When CoSi (No. 14) is calculated with r²SCAN, the shear modulus is 134 GPa, the Young's modulus is 339 GPa, the Poisson ratio is 0.26, the density is 6.85 g/cm³, the hydrostatic bulk modulus is 234 GPa and the universal anisotropy index is 0.25. In the lab, CoSi (FeSi type, P213) shows a density of 6.506 g/cm³. In the lab, CoSi (P213) shows a bulk modulus of 207 GPa. We ran r²SCAN on MgVB14 (No. 74) and found that its shear modulus is 184 GPa, its Young's modulus is 425 GPa, its Poisson ratio is 0.15, its density is 3.04 g/cm³, its hydrostatic bulk modulus is 202 GPa and its universal anisotropy index is 0.16.